Computed values

According to hybrid DFT (HSE06), CuSnTe₃Y [Cmcm] has a calculated smallest direct band-gap energy E_g,dir of 1.43 eV, a calculated band gap in the presence of spin-orbit coupling of 0.78 eV and a calculated minimum direct band gap with spin-orbit coupling of 1.28 eV. According to hybrid DFT (HSE06), K₂O₁₃Zr₆ [C2/m] has a calculated smallest direct band-gap energy E_g,dir of 6.14 eV and a calculated band gap in the presence of spin-orbit coupling of 6.10 eV. According to r2SCANh, BiLuO₄ [P4/nbm] has a calculated smallest direct band-gap energy E_g,dir of 2.03 eV, a theoretical density of 9.90 g/cm^3 and a signed distance to the hull of all other phases (positive above) of -11 meV/atom. At the hybrid DFT (HSE06) level, CaMo₂O₈Sr [I4̄m2] shows a calculated smallest direct band-gap energy E_g,dir of 5.36 eV and a calculated band gap in the presence of spin-orbit coupling of 5.36 eV. At the hybrid DFT (HSE06) level, aragonite calcium carbonate [Pnma] shows a calculated smallest direct band-gap energy E_g,dir of 6.23 eV and a calculated band gap in the presence of spin-orbit coupling of 6.22 eV. According to r2SCAN+U, NiO₄TiZn [P4₁22] has a calculated smallest direct band-gap energy E_g,dir of 2.87 eV. According to hybrid DFT (HSE06), lanthanum carbonate fluoride (La(CO₃)F) [P6̄2m] has a calculated smallest direct band-gap energy E_g,dir of 7.03 eV and a calculated band gap in the presence of spin-orbit coupling of 6.76 eV. According to hybrid DFT (HSE06), high-temperature La₂O₆W has a calculated smallest direct band-gap energy E_g,dir of 4.36 eV, a calculated band gap in the presence of spin-orbit coupling of 4.32 eV and a calculated minimum direct band gap with spin-orbit coupling of 4.32 eV. At the hybrid DFT (HSE06) level, C₁₅H₁₄F₂N₂Si [P1̄] shows a calculated smallest direct band-gap energy E_g,dir of 2.65 eV and a calculated band gap in the presence of spin-orbit coupling of 2.65 eV. At the hybrid DFT (HSE06) level, niobium dioxide fluoride (NbO₂F) [P2₁2₁2₁] shows a calculated smallest direct band-gap energy E_g,dir of 4.46 eV and a calculated band gap in the presence of spin-orbit coupling of 4.33 eV. In experiments on NbO2F (alloy, Pm-3m), the band gap is 3.1 eV (diffuse reflectance). At the r2SCAN+rVV10 level, K₃Se₄U [P2/c] shows a calculated smallest direct band-gap energy E_g,dir of 1.26 eV and a calculated band gap in the presence of spin-orbit coupling of 1.02 eV. At the r2SCAN+U level, Ca₂CoO₄ [P2₁/c] shows a calculated smallest direct band-gap energy E_g,dir of 1.80 eV.